Formula & Symmetry & Case & Method & Remark & Result & measured \\
\hline
Zn2SnSe4 & I-42m & light: 520, lifetime: 1, gap: HSE06, bands: semilocal & a photovoltaic cell's simulation (drift-diffusion, with HSE06's gap and AMSET on r²SCAN's bands) & - & monochromatic cell efficiency η at 520 nm 54.9 %; open-circuit voltage (V_OC) at a laser wavelength of 520 nm 1.54 V; short-circuit current density J_sc normalized to laser irradiance at 520 nm 413 mA/W; FF (laser, λ = 520 nm) 86 % & - \\
ScNb2Pt9 & P4/mmm & - & r2SCAN & - & Im ε_inter at ħω = 3 eV 34; Im ε_inter at ħω = 5 eV 8.3 & - \\
monoclinic Cs3Ba2USe6 & C2/m, #12 & - & r²SCAN+rVV10 & without LO-TO splitting & highest optical phonon frequency at Γ 180 cm^-1 & - \\
Ca2AsPS6 & R3 & - & HISS & - & theoretical E_g 3.88 eV & - \\
orthorhombic Ti3Co4Ge4 & Immm, #71 & - & r2SCAN & - & shortest Co–Ge bond length 2.30 Å; shortest Ti–Ge bond length 2.69 Å & - \\
monoclinic Ag2MgSiSe3S & Cm, #8 & negative charge carriers (e⁻) & HSE06 + spin-orbit coupling & - & 900 K Seebeck coefficient when doped to 1e+18 carriers per cubic centimeter -432 μV K⁻¹; 900 K Seebeck coefficient when doped to 1e+19 carriers per cubic centimeter -240 μV K⁻¹; 900 K Seebeck coefficient when doped to 1e+20 carriers per cubic centimeter -90 μV K⁻¹ & - \\
tetragonal Sr3Cr2O6 & I4/mmm, #139 & at 300 K & r²SCAN+U & - & size of cubic forces relative to harmonic forces in per cent for classical thermal motion 16; percent 4-phonon contribution to τ⁻¹ of heat-carrying phonons 11; wave-like tunneling share of κ_L in percent 6 & - \\
rhombohedral WS2 & - & - & TASK & - & theoretical smallest valence-to-conduction band gap at the same k-point 2.065 eV & smallest direct gap = 2.06 eV (3R, 77 K, A exciton transition energy, exciton binding not added) \\
tetragonal CdIn2S4 & I4/m, #87 & - & HSE06 & - & ΔH_f -0.63 eV per atom & - \\
CrNb2O6 & P42/mnm & - & HSE06 & - & theoretical min. direct gap 1.13 eV; theoretical E_g^SOC 0.92 eV & - \\
tetragonal La3Ni2P2N3(101) surface & I4/mmm, #139 & top layer La, then N and La & r2SCAN & - & work function φ 2.20 eV & - \\
CaMoRuP2 & I-4m2 & - & r2SCAN & - & volume-normalised absorption cross-section of a small spherical particle in water over 400–700 nm 16 μm²/μm³; volume-normalised absorption cross-section of a small spherical particle in water over 700–1350 nm 7.2 μm²/μm³ & - \\
trigonal SnGeSi & P3m1, #156 & +2% biaxial strain in the (0001) plane & SevenNet-l3i5 (machine-learned potential) & - & atomic volume 26.6 Å^3/atom & - \\
cubic BiTe & Fm-3m, #225 & - & r²SCAN+rVV10 & - & atomic volume 33.2 Å^3/atom & volume = 33.85 Å³/atom (diffraction) \\
monoclinic Ag2PoSe3 & C2/c, #15 & - & r²SCAN+rVV10 & - & 450 nm reflectance 62 %; 550 nm reflectance 63 %; 633 nm reflectance 64 %; 650 nm reflectance 64 % & - \\
corundum-type Rh2O3 & - & at 300 K & r2SCAN & - & κ_L,a 66 W/mK; κ_ph ∥ b 66 W/mK; LTC along the c-axis 67 W/mK & - \\